DFT results

formula, space group, system, measured, method, remark, result
Ni2Ga2O5 (nickel gallium oxide), C2, -, -, r2SCAN+U, -, Js 0.13 T; ferromagnetic stabilization energy relative to the lowest competing magnetic order -43 meV per magnetic atom
olivine-type Mg2SnSe4, -, -, -, DFT-r2SCAN, -, shear elastic modulus 23 GPa; Young's modulus of elasticity 60 GPa
TaAu, P4/mmm, -, -, TPSS, -, density of states N(E) averaged over approximately EF ± 0.2 eV 0.702 states/eV per atom; average electron speed at the Fermi level 6.066 10⁵ m/s
Sc3S2, R-3m, -, -, DFT-r2SCAN, -, C11 166 GPa; C12 37.3 GPa; C13 58.1 GPa; C33 159 GPa; C44 44.9 GPa; C14 -23.9 GPa
Rb2LiPbF6 (rubidium lithium lead fluoride), R-3m, -, -, DFT-r2SCAN, -, average Bader charge of Rb 0.92 e; average Bader charge of Li 0.91 e; average Bader charge of Pb 2.02 e; average Bader charge of F -0.79 e
Al2Si2O7, P2_1/c, "temperature: 300, grain: 20, mass of: Al, mass: 69.7", -, "Boltzmann equation in r2SCAN, with Al's mass set to 69.7", -, "orientation-averaged phonon thermal conductivity at 300 K from the Boltzmann transport equation using r²SCAN and a modified mass for one element 16.34 W/(m·K); maximum directional κL at 300 K from the r2SCAN phonon Boltzmann transport equation with one element's mass modified 18.97 W/(m·K); smallest principal component of the lattice thermal conductivity tensor at 300 K from the Boltzmann transport equation with r²SCAN and a modified mass for one element 14.17 W/(m·K); κ_lat anisotropy ratio (max/min) at 300 K from the r2SCAN phonon BTE with mass substitution on a single element 1.34; isotopically pure average lattice thermal conductivity at 300 K (r2SCAN, BTE, one element's mass changed) 16.35 W/(m·K); mean phonon Γ/ω at 300 K (r2SCAN BTE, atomic mass of one species altered) 1.12 %"
Ga4Sb3As, P-43m, -, -, "strained cells' levels (r2SCAN, without spin-orbit coupling)", -, deformation potential constant E1 for electrons 7.1 eV
Be_Ga substitutional defect at the interface between NiAl(001) and GaAs(001), -, 1.56×10¹⁴ per cm², -, DFT-HSE06, a lone dopant may differ; an idealized interface; the same calculation in r2SCAN failed its lab check on Si and Ge, electron injection barrier at the contact 1.14 eV; Schottky barrier height for holes 0.21 eV
TiTaC, C2/m, -, -, DFT-r2SCAN, -, modulus of the tantalum nuclear quadrupole coupling e²Qq/h 788 MHz; highest zero-field quadrupole resonance frequency of the Ta nuclei 167 MHz; electric field gradient (EFG) Vzz at carbon nuclei -0.37 ×10²¹ V/m²; ηQ(C) 0.94
intermetallic YThAl6, P-6m2, -, -, DFT-r2SCAN, -, "Drude plasma frequency 2.90 eV; Fermi velocity vF (rms) 6.21 ×10⁵ m/s; product of resistivity and mean free path 38.3 ×10⁻¹⁶ Ω m²; lowest Drude plasma frequency 2.11 eV; ωp,max 4.04 eV; resistivity scaling figure of merit ρλ for the best axis 22.3 ×10⁻¹⁶ Ω m²"
Li2Ga2GeS6, Fdd2, holes, -, r2SCAN+SOC, -, largest ratio of power factor to scattering time at 300 K with a thermopower of at least 100 μV/K in magnitude 5.7 ×10¹⁰ W/(m K² s)
CsGdHgTe3 (cesium gadolinium mercury telluride), Cmcm, -, -, r2SCAN+rVV10 shifted to the HSE06 gap, -, refractive index along the a axis at 589 nm 3.15; index of refraction along b at a wavelength of 589 nm 2.92; index of refraction for c-polarized light (589 nm) 3.35
LaCoRuO6, P312, -, -, r2SCAN+U, -, slope of ln(magnetic moment) vs. ln(volume) 0.00; bulk modulus 148 GPa
GdInO3(11-20) on top of GaAs(110), -, -, -, r2SCAN+rVV10, -, separation work 0.931 J m⁻²; d_min (film–substrate) 1.89 angstrom; interfacial dipole -0.909 eV
CaMn8S16 (calcium manganese sulfide), P-3m1, at 300 K, -, r2SCAN+rVV10, -, median group velocity of heat-carrying phonons along the direction of highest thermal conductivity 2.5 km/s; median relaxation time of heat-carrying phonons along the highest-κ direction 9.5 ps
YCu2ScO2Se2, P4mm, holes, -, HSE06+SOC, -, "Seebeck coefficient (1e+18 cm⁻³ doping, 300 K) 551 μV K⁻¹; Seebeck coefficient (1e+19 cm⁻³ doping, 300 K) 361 μV K⁻¹; Seebeck coefficient (1e+20 cm⁻³ doping, 300 K) 208 μV K⁻¹; Seebeck coefficient (1e+21 cm⁻³ doping, 300 K) 92 μV K⁻¹"
NaCl-type tin arsenide, -, -, "electron–phonon coupling constant 0.62 (by McMillan's formula, from transport and heat capacity measurements)", PBEsol+SOC, -, plasma frequency ωp 8.9 eV; square root of the mean-square Fermi velocity 1.48 ×10⁶ m/s; D(EF) including both spins 0.32 per eV per atom; electron–phonon coupling constant λ 0.47; λtr 0.52; phonon energy at which the cumulative transport electron-phonon coupling reaches half its total 16 meV
intermetallic Ni2Al5, C2/c, -, -, DFT-PBEsol, -, θD from elastic constants 488.2 K
BaAl2Si3O4N4, Cmc21, -, -, DFT-r2SCAN, -, bandgap pressure coefficient αP 26.0 meV/GPa; theoretical dE_g/d ln V -3.56 eV; theoretical aV (lowest direct gap) -3.49 eV; bulk modulus 137 GPa
niobium subcarbide, P-3m1, -, -, DFT-r2SCAN, -, average linear thermal expansion coefficient at 1000 K 5.6 ppm/K; average linear thermal expansion coefficient at 1300 K 5.6 ppm/K
KAg3Mg4F12, Im-3, -, -, DFT-r2SCAN, -, electric field gradient (EFG) Vzz at potassium nuclei 0.00 ×10²¹ V/m²; electric field gradient (EFG) Vzz at silver nuclei 6.75 ×10²¹ V/m²; ηQ(Ag) 0.24; electric field gradient (EFG) Vzz at magnesium nuclei 0.037 ×10²¹ V/m²; ηQ(Mg) 0.00; modulus of the magnesium nuclear quadrupole coupling e²Qq/h 0.178 MHz
V3Co on amorphous ZrO2, -, -, -, DFT-r2SCAN, a learned potential made the glass, workfunction of the detached gate metal 3.917 eV; W_sep (unrelaxed) 3.766 J m⁻²
C10H20Br2GeS4, P2/c, -, -, r2SCAN+rVV10, -, energy above hull (E_hull) 71 meV atom⁻¹; cohesive energy of the solid 4.03 eV/atom; crystallographic density Dx 2.00 g/cm³
zinc cyanamide, I-42d, "(310)-oriented surface, outermost layer Zn, subsurface N, a half layer of C2N4, C, Zn, N and Zn, from the bulk band edges", -, DFT-r2SCAN, -, valence band maximum below the vacuum level 6.1 eV
AgCuZnGeTe4, I-4, +0.75% biaxial strain in the (001) plane, -, DFT-r2SCAN, -, lowest zone-centre optic mode frequency (negative when imaginary) 42.20 cm⁻¹
Ti5NbC6 (titanium niobium carbide), C2/m, -, -, DFT-r2SCAN, -, C44 207 GPa; C55 206 GPa; C66 203 GPa; C15 -4.2 GPa; C25 4.9 GPa; C35 -0.3 GPa
Rb2Zn3(SeO3)4, P2_1/c, -, -, DFT-r2SCAN, -, unit-cell parameter a 14.110 angstrom; b-axis length 7.082 angstrom; lattice parameter c 14.855 angstrom; interaxial angle β 94.82 °
niobium disulphide, P-6m2, at 3 GPa, -, GFN1-xTB (tight binding), doubtful: it relaxed to a cell whose proportions differ from the given one's by over 8%, cell volume per atom 17 Å3/atom
SrHfO3(001) on top of CoF2(100), -, -, -, r2SCAN+rVV10, -, separation work 2.05 J m⁻²; d_min (film–substrate) 1.87 angstrom; interfacial dipole -0.978 eV
Y2ScHfN4, P2/m, -, -, DFT-r2SCAN, -, formation energy -2.0 eV/atom
intermetallic CaLuZn4, F-43m, -, -, PET-OMat-S (machine-learned potential), -, incompressibility 59 GPa
intermetallic Ti2TaAl3, P2/m, -, -, MS1, -, cell volume per atom 16 Å3/atom